LDA predicts that Sn (space group No. 12) has a V/N of 34.3 Å³ per atom. In the lab, Sn (I41/amd) shows a volume of 27.06 Å³/atom (298 K, diffraction).
r²SCAN predicts that the (0001) surface of Sc3InN2 (space group P63/mmc) has a γ_surf of 1.67 J m-2.
rev-vdW-DF2 predicts that PtNO2F6 (space group Cmmm) (at 6 GPa) has a mean density of states in a window of roughly ±0.2 eV centred on E_F of 0.650 states/eV per atom, a near-E_F spin polarization of -59.28 % and a maximum spin magnetic moment on a single atom of 0.429 μ_B.
PBEsol gives the Au-Ag-Cu-Sn compound Au7AgCuSn3 (space group No. 44) a V/N of 18.0 Å³ per atom.
HSE06 gives Be incorporated on the Al sublattice neighboring Hf incorporated on the Al sublattice in wurtzite AlN a pair binding energy for (Be_Al-Hf_Al)^{+} from Be_Al^{0} + Hf_Al^{+} (isolated defects minus complex) of 0.19 eV, a pair binding energy for (Be_Al-Hf_Al)^{0} from Be_Al^{-} + Hf_Al^{+} (isolated defects minus complex) of 0.74 eV and a pair binding energy for (Be_Al-Hf_Al)^{-} from Be_Al^{-} + Hf_Al^{0} (isolated defects minus complex) of 0.30 eV.
r²SCAN gives Ba5Ca6 (space group Immm) a ΔH_f of 0.08 eV atom⁻¹.
PET-OMat-S (machine-learned potential) predicts that Cs2LiInCl6 (cesium lithium indium chloride) (space group No. 164) has a lowest zone-centre optic mode frequency (negative when imaginary) of 27.76 cm⁻¹.
PBEsol gives LaSbO4 (space group C2/c) a lowest zone-centre optic mode frequency (negative when imaginary) of 73.67 cm⁻¹, an orientationally averaged electronic relative permittivity ε_r,∞ of 4.522 and a polarization-averaged long-wavelength refractive index of 2.127.
HSE06 predicts that a neutral Al antisite on the Ti site in D019 TiAl3 (supercell of 48 atoms) has a mean density of states in a window of roughly ±0.4 eV centred on E_F of 0.359 states/eV per atom.
PBEsol predicts that the (010) surface plane of Sr3As2 (strontium arsenide) (space group No. 71) (film thickness 11.9 Å) has an E_vac − E_CBM of 2.82 eV.
r²SCAN predicts that the Ti-Rh-Sn compound Ti3Rh2Sn3 (space group No. 189) has a reflectance at 450 nm of 49 %, a reflectance at 550 nm of 54 %, a reflectance at 633 nm of 55 % and a reflectance at 650 nm of 56 %.
HSE06 predicts that a neutral Al-on-Y antisite (next to 2 Al and 5 Ga) in Y4Ga3Al (space group Pmm2) (32-atom cell, from the pure elements) (remark: doubtful: it includes the strain energy of another functional's geometry) has a formation enthalpy of 1.91 eV.